Debye temperature: theory against experiment

Remeika phase La3Rh4Sn13. Calculations give 285 K with r2SCAN. Measurements give 173 K (polycrystal, calorimetric, T³ term of low-temperature specific heat) and 234 K (cubic skutterudite-related (Remeika phase), ceramic, calorimetric, specific heat).

Heusler Co2MnGa. Calculations give 466.3 K with PBE, 485 K with PBEsol and 499.2 K with r2SCAN. In the lab it is 360 K (L21 full Heusler, single crystal, calorimetric, specific heat).

pyrite-type PtBi2 (Pa-3). Calculations give 163 K with PET-OMAD-S (machine-learned potential), 171.8 K with PBEsol and 184 K with r2SCAN+rVV10. Measurements give 199 K (cubic beta phase, single crystal, calorimetric, relaxation calorimetry).